Calculated properties

ordered PdGe0.5Si0.5 [Pmc2_1] (on the lattice of Ni2GeSi) was studied in PBEsol, where its resistivity at 300 K equals 8.4 μΩ cm. La3MoO6 [R-3] was studied in r²SCAN (remark: not the ground state), where its density equals 6.205 g/cm³, its mean distance to the nearest neighbour equals 2.221 Å, its lattice constant a equals 10.15 Å, its lattice constant c equals 10.94 Å and its mean distance from La to its 6 nearest neighbours equals 2.437 Å. ullmannite-type IrSbSe was studied in r2SCAN + SOC, where its undoped carriers of each sign (900 K) equals 8.7e+16 per cm³. Within r²SCAN, Sr4Ag2Au5 [P2/m] is found to have a states at the Fermi level per eV per atom of its element (Sr 4d) of 0.39, a states at the Fermi level per eV per atom of its element (Ag 4d) of 0.030 and a states at the Fermi level per eV per atom of its element (Au 5d) of 0.040. the (101) Mg8Pd surface [I4/mmm] (top layer a half layer of Mg2Pd, then 3 Mg) was studied in r²SCAN, where its outer atoms move out from slab middle (Mg) equals 0.22 Å and its outer atoms move out from slab middle (Pd) equals -0.51 Å. Within r²SCAN, PtScF6 [P-1] is found to have a sizes of spin moments (with spin-orbit coupling, Pt) of 0.54 μB. HfTa2Fe3 [P4/mmm] was studied in PBEsol, where its elastic constant C13 equals 155.9 GPa, its elastic constant C33 equals 324.7 GPa, its elastic constant C44 equals 68.67 GPa, its largest spin moment on one atom equals 0.965 μB, its Poisson's ratio (Hill average) equals 0.344 and its longitudinal speed of sound in a polycrystal equals 4.793 km/s. Within MACE-MPA-0 (machine-learned potential), Mg2BN2Cl [C2/c] is found to have a volume of 15.4 Å³/atom. When Mg2BN2Cl (Pbca) is measured, the volume is 14.26 Å³/atom (diffraction). Within r2SCAN+rVV10, NaHgInCl6 [P-31c] is found to have a field gradient Vzz (Na) of -0.038 ×10²¹ V/m², a field gradient's asymmetry (Na) of 0.00, a quadrupole coupling size (Na) of 0.094 MHz, a highest NQR line (Na) of 0.047 MHz, a field gradient Vzz (In) of 0.21 ×10²¹ V/m² and a field gradient's asymmetry (In) of 0.00. Within r²SCAN, ScC6As [P6_3mc] is found to have an electronic permittivity of 3.99, a lowest optical vibration at Γ of 57 cm⁻¹, a highest vibration at Γ, with the longitudinal shift of 2055 cm⁻¹ and a mean frequency of the polar vibrations of 292 cm⁻¹. Within r²SCAN, Pd4Pt4Sn [I4/mmm] is found to have a permittivity at 633 nm (ε1) of -14 and a permittivity at 633 nm (ε2) of 21. Within LC-ωPBE, layered perovskite La2Ti2O7 [P2_1] (on the r2SCAN structure) is found to have a theoretical band gap of 9.88 eV. Measurements on it find a band gap of 3.8 eV (monoclinic perovskite).